Simulation summary

Calculations on zinc-blende CdSe (F-43m) (-1.6% uniaxial strain along [001]) with MACE-MPA-0 (machine-learned potential) yield a mean atomic volume of 30 Å3/atom. As measured, unstrained CdSe (P63mc) has a volume of 28.05 Å³/atom (diffraction).
Calculations on Hf$_{2}$Al (I4/mcm) with r²SCAN yield an electronic DOS in a window of about ±0.2 eV centered on the Fermi energy of 0.897 states/eV per atom.
Calculations on Hg$_{3}$Au$_{2}$S$_{4}$ (Pban) with r²SCAN+rVV10 yield an enthalpy of formation of -0.1 eV per atom.
Calculations on lithium metatitanate (Pmmn) with HSE yield a theoretical direct band gap of 4.53 eV, a density of 3.54 g/cm³ and an energy above the convex hull of competing phases of 20 meV atom⁻¹. In the lab, Li2TiO3 (β, C2/c) shows a density of 3.413 g/cm³ (ceramic, biphasic sample, nominal 20 mol% Li2TiO3 in Li4SiO4, XRD Rietveld refinement).
Calculations on a nanosheet of 3R-niobium disulfide (R3m) (3 ML) with GGA-PBE yield an electronic DOS in a window of about ±0.2 eV centered on the Fermi energy of 0.856 states/eV per atom.
With GGA-PBE, we obtain for Ta$_{3}$Au (Fm$\bar{3}$m) a K$_{0}$ of 198 GPa.
Calculations on Hf3ZrN4 (Imm2) with TPSS (remark: doubtful: it includes the strain energy of another functional's geometry) yield an enthalpy of formation of -1.8 eV per atom.
With r²SCAN, we obtain for SrHBr (P4/nmm) a net magnetization of 0.0 μB per atom.
Calculations on vanadium antimonate (C2/c) (gap: G0W0) with the Bethe-Salpeter equation (on r²SCAN's bands, from G0W0's gap) yield a theoretical excitation energy of the lowest bright exciton (using the G0W0 quasiparticle gap) of 3.09 eV.
Calculations on ferroelectric lithium niobate (-3% strain applied along the [1$\bar{1}$00] axis) with GW (G0W0 from PBEsol) yield a theoretical smallest valence-to-conduction band gap at the same k-point of 5.169 eV. In the lab, unstrained LiNbO3 (R3c) shows a smallest direct gap of 4.3 eV (single crystal, 298 K, direct transition).
Calculations on Mn$_{2}$VO$_{3}$(PO$_{4}$) (Cm) with r²SCAN+U fit to orders yield a spin-wave bandwidth from exchange constants fitted to magnetic orderings of 12 meV, a Weiss temperature θ from a fit to spin-configuration energies of 70 K and a spin-wave stiffness D from energy mapping of 20 meV Å².
With HSE06@PBE, we obtain for Sr$_{2}$SiCO$_{6}$ (R32) (+3% biaxial strain in (0001), no Poisson relaxation) a theoretical smallest valence-to-conduction band gap at the same k-point of 4.947 eV.
With GGA-PBEsol, we obtain for AlB$_{2}$N$_{2}$P (P3m1) ((0001)-plane biaxial strain: -3%) a θ$_{D}$ from the mean sound velocity of 796.6 K.
With GGA-PBEsol, we obtain for rocksalt lithium chloride (Fm$\bar{3}$m) a unit cell dimension a of 5.061 angstrom, a density of 2.172 g/cm³, a mean NN distance of 2.530 angstrom, a shortest Li–neighbor distance in the first coordination shell of 2.530 angstrom and a maximum first-shell bond length around lithium of 2.530 angstrom. In experiments on it, a = 5.14 Å (rock-salt, 323 K, salt in PDMS foam, dry N2, partly dehydrated, in situ XRD) and the density is 2.068 g/cm³ (rock salt, 295 K, X-ray density).
Calculations on La$_{2}$Mn$_{2}$O$_{3}$S$_{2}$ (I4/mmm) (double counting: following, kelvin: 600) with PBEsol+DMFT at 600 K, paramagnetic yield a paramagnetic DFT+DMFT gap of 3.1 eV, a largest screened local moment along one axis from paramagnetic DMFT of 4.8 μ_B and a maximum DMFT instantaneous local moment √⟨m_z²⟩ of 4.78 μ_B.
Calculations on AuAg2Sn (P3m1) with DFT-LDA yield a mean atomic volume of 18 Å3/atom.